Simulation summary

Formula & Symmetry & System & measured & Functional & Remark & Result \\
\hline
hexagonal MoP & - & - & - & HSE06 hybrid DFT & - & lowest optical phonon at the zone centre (negative if imaginary) 419.9 cm⁻¹ \\
baddeleyite-type TiO2 & #14 & Li in an interstitial position (Li_i) & - & HSE06 hybrid DFT & further charges may be stable & transition level above valence band (+1/0) 3.37 eV; transition level below conduction band (+1/0) 0.47 eV \\
Au3IrOF4 & P-1 & - & - & r²SCAN+rVV10 & - & volume 14.0 Å³/atom \\
SbO(PO4) & #15 & - & - & r2SCAN meta-GGA & - & shear modulus 52 GPa; Young's modulus 133 GPa \\
Ba3SrMg2 & #123 & - & - & r2SCAN meta-GGA & - & cohesive energy 1.92 eV/atom; density 3.11 g/cm³ \\
RbZnTiCl6 & C2 & - & - & r²SCAN+U+rVV10 & - & formation energy -1.80 eV/atom \\
Sr2BiGaO6 & #14 & - & - & r²SCAN with spin–orbit coupling & - & valence spin splitting 0.00 meV; valence spin splitting coefficient α 0.00 eV Å; conduction spin splitting 0.00 meV; conduction spin splitting coefficient α 0.00 eV Å \\
Ba2Au6ZnBi & C2/m & - & - & r2SCAN meta-GGA & - & mean Bader basin volume (Ba) 27.9 Å³; mean Bader basin volume (Au) 26.7 Å³; mean Bader basin volume (Zn) 15.0 Å³; mean Bader basin volume (Bi) 31.5 Å³ \\
I-42d AgAlSe2(101) on I-42d AgGaS2(101) & - & - & - & r²SCAN+rVV10 & - & work of separation 1.26 J/m²; shortest distance across 2.26 Å; interface dipole 0.236 eV \\
La4CoBi & C2/c & - & - & r2SCAN meta-GGA & - & formation energy -0.40 eV/atom \\
CaMg2N2 & #164 & La at the Ca position (La_Ca), at the chemical potential limit most favorable to the defect & - & r²SCAN with HSE06 band edges & further charges may be stable & formation energy with Fermi level at valence band top (charge +1) -1.56 eV; formation energy with Fermi level at valence band top (charge -1) 5.08 eV \\
Pd2Ge/AlGaN2(000-1) Schottky contact & - & - & - & r²SCAN with HSE06 band edges & this method failed its lab check & electron barrier 2.90 eV; hole barrier 1.28 eV \\
NaPu4Br10 & #87 & - & - & r²SCAN+rVV10 & - & site moments (Pu) 5.45 μB \\
SiTeSe & #14 & - & - & HSE06 hybrid DFT & - & theoretical band gap 2.47 eV \\
Zn4GaAl & P-3m1 & - & - & r2SCAN meta-GGA & - & shear modulus 29.6 GPa; Young's modulus 79.6 GPa \\
Sc2Se2S & #12 & native S interstitial (S_i), at the chemical potential limit most favorable to the defect & - & r²SCAN with HSE06 band edges & further charges may be stable & formation energy with Fermi level in mid gap 1.62 eV \\
Li2PbCeCl8 & #2 & - & - & r²SCAN+rVV10 & - & electrons per atom (filled shells, Pb 6s) 2.0; band centre from the valence band top (filled shells, Pb 6s) -5.74 eV; electrons per atom (filled shells, Pb 6p) 1.2; electrons per atom (filled shells, Ce 5d) 2.0; electrons per atom (filled shells, Ce 4f) 1.0; band centre from the valence band top (filled shells, Ce 4f) -1.40 eV \\
As2O3 & R3m & -3% uniaxial strain along [1-100], other dimensions held & - & DFT-LDA & doubtful: it relaxed to a cell whose proportions differ from the given one's by over 8% & hole mass (harmonic mean over directions) 0.592 m_e; energy relative to the unstrained cell 7.833 meV/atom; uniaxial stress, positive in tension -5.226 GPa \\
CaPdGeO5 & #15 & - & - & r2SCAN meta-GGA & - & field gradient Vzz (Ca) 6.37 ×10²¹ V/m²; field gradient's asymmetry (Ca) 0.24; quadrupole coupling size (Ca) 6.28 MHz; highest NQR line (Ca) 1.34 MHz; field gradient Vzz (Ge) 2.82 ×10²¹ V/m²; field gradient's asymmetry (Ge) 0.20 \\
TlZnSbBr6 & #149 & lattice fixed to that of TlCdSbBr6 & - & DFT-LDA & - & hole mass (harmonic mean over directions) 3.082 m_e \\
monoclinic MnSb2S4 & - & - & - & r²SCAN+rVV10 & - & percent change of axes for 1 percent of volume (a) 0.19; percent change of axes for 1 percent of volume (b) 0.05; percent change of axes for 1 percent of volume (c) 0.65 \\
bulk Janus 2H-MoSeS & - & - & - & r²SCAN+rVV10 & - & rms displacement along one axis at 0 K (Mo) 0.032 Å; rms displacement along one axis at 0 K (Se) 0.037 Å; rms displacement along one axis at 0 K (S) 0.045 Å \\
BaAg6Sn4 & #187 & - & - & r2SCAN meta-GGA & - & states at the Fermi level per eV per atom of its element (Ba 5d) 0.46; states at the Fermi level per eV per atom of its element (Ag 4d) 0.080; states at the Fermi level per eV per atom of its element (Sn 5s) 0.082; states at the Fermi level per eV per atom of its element (Sn 5p) 0.68 \\
SmPO4 & P21/c & - & volume 11.76 Å³/atom (diffraction) & r2SCAN meta-GGA & - & volume 11.9 Å³/atom \\
Hg3Zn5SSe7 & Pm & In substituting for Hg (next to 4 Se), 1 in 6 & - & r2SCAN meta-GGA & - & lattice constant a 8.287 Å; lattice constant b 4.110 Å; lattice constant c 12.43 Å; mean distance from the doped site to its 4 nearest neighbours 2.631 Å; change in volume per atom 1.143 % \\
SrU(BO3)2 & #148 & - & - & r²SCAN+U & - & volume 13.5 Å³/atom \\
Nb3Si2 & #127 & - & - & r2SCAN meta-GGA & - & width of hyperbolic range 0.00 eV; mean interband ε2 from 800 to 2500 nm 39 \\
RuC4O4 & Ibam & - & - & r²SCAN+rVV10 and r²SCAN & - & strongest infrared line 2002 cm-1; strongest infrared line's intensity 2884 km/mol; total infrared intensity 7569 km/mol; highest polar longitudinal frequency 2099 cm-1 \\
CuZnF4 & #82 & - & - & r2SCAN meta-GGA & - & electron density of states mass 27 m_e; effective density of conduction states at 300 K 3.5e+21 per cm³; distance to the next conduction band of its spin 1.62 eV; distance to the conduction bottom of the other spin 1.52 eV; hole mass 23 m_e; hole density of states mass 10 m_e \\
hexagonal CdSe(11-20)/monoclinic YTaO4(010) & - & - & - & r²SCAN+rVV10 & - & work of separation 0.54 J/m²; shortest distance across 2.35 Å; interface dipole 0.20 eV \\
Na2UNp2S6 & #12 & - & - & r²SCAN+rVV10 & - & electron density of states mass 2.1 m_e; effective density of conduction states at 300 K 7.9e+19 per cm³; distance to the next conduction band of its spin 0.43 eV; distance to the conduction bottom of the other spin 1.06 eV; hole mass 1.4 m_e; hole density of states mass 1.3 m_e \\
RhSbS & #198 & evaluated at temperature T = 300 K & - & r2SCAN meta-GGA & - & frequency below which heat is carried (50%) 63 cm-1; frequency below which heat is carried (90%) 122 cm-1 \\